First-principles data

compound; symmetry; system; experiment; theory; volume [Å3/atom]
ordered Zr₀.₇₅Ti₀.₂₅O₂; P4̄3m, no. 215; +1.6% biaxial strain in the (001) plane; -; rigid-ion Morse (force field); 11.4
germanium(II) selenide; P6₃/mmc, no. 194; -; GeSe (Pnma): volume 22.91 Å³/atom (diffraction); HISS; 22.5
C₂₀H₁₂N₆O₂; P2₁/c, no. 14; -; -; r²SCAN+rVV10; 10.0
barium strontium oxide (Ba₂SrO₃); Immm, no. 71; Immm order; -; PBEsol; 19.4
titanium molybdenum carbide (Ti₂MoC₃); P6₃/mmc, no. 194; -; -; r²SCAN; 10.1
La₃YLu₂Se₃S₃; Cm, no. 8; -; -; r²SCAN; 24.0
Mn₂NiPdCu₄ intermetallic; P4/mmm, no. 123; -; -; r²SCAN; 12.5
InBi₄ intermetallic; C2/m, no. 12; -; -; r²SCAN+rVV10; 33.6
PdAu₃ intermetallic; I4/mmm, no. 139; -; -; r²SCAN; 16.8
iron aluminum silicide (FeAl₂Si); P6₃/mmc, no. 194; -; -; PET-OMat-S (machine-learned potential); 13.4
V₃Ru₂Fe intermetallic; P4/mmm, no. 123; at 12 GPa; -; MACE-MPA-0 (machine-learned potential); 12.4
Ta6MoMn5; Cmmm; -; -; r²SCAN; 14.6
C₂H₆Cl₅SeTa; Cmc2₁, no. 36; +1% biaxial strain in the (001) plane; -; PET-OMat-S+D3(BJ) (machine-learned potential); 17.5
epsilon-molybdic anhydride; -; -; MoO3 (Pnma): volume 12.68 Å³/atom (293 K, diffraction); PBEsol; 13.8
Cd₂Pb₂S₃Te; R3m, no. 160; -; -; PET-OMAD-S+D3(BJ) (machine-learned potential); 30.7
sodium magnesium telluride (Na₂MgTe₂); Ibam, no. 72; -; -; r²SCAN+rVV10; 30.6
Sc₂H₂BrCl₃; P3m1, no. 156; -; -; r²SCAN+rVV10; 17.4
MgAg₂Sn intermetallic; P4/mmm, no. 123; -; -; r²SCAN; 19.7
magnesium silicon nitride; Cm, no. 8; -; -; SCAN; 10.6
C15 ZrCo₂; Fd3̄m, no. 227; -; volume 13.89 Å³/atom (diffraction); MS2; 13.2
Ra2PuS6; P42/nmc; -; -; r²SCAN+rVV10; 26.9
Ba₂(OH)₂IBr; P3m1, no. 156; -; -; r²SCAN; 25.2
Rb₂LiOCl; P4/mmm, no. 123; -; -; PET-MAD-S 1.6 (machine-learned potential); 23.8
PbSn5Se6; C2/m; -; -; PET-OMat-S (machine-learned potential); 28.2
Si₃C; R3m, no. 160; at 7.5 GPa; -; PBEsol; 13.4
WZn₂Ga intermetallic; P4/mmm, no. 123; -; -; vdW-DF2; 16.1
Hf₄CN₄; I4/m, no. 87; no spin; -; r²SCAN; 14.2
CoAsO₄; I4₁md, no. 109; -; -; r²SCANh; 8.8
Ba₃As₂O₈; R3̄m, no. 166; -; volume 15.63 Å³/atom (diffraction); PBEsol; 15.5
zirconium platinum silicide (ZrPtSi₂); R3̄m, no. 166; -; -; LDA; 15.9
Ca₂MgGeN; P4/mmm, no. 123; -; -; PBEsol; 19.4
barium strontium gold phosphide (BaSrAu₂P₂); Imm2, no. 44; -; -; SOGGA; 23.3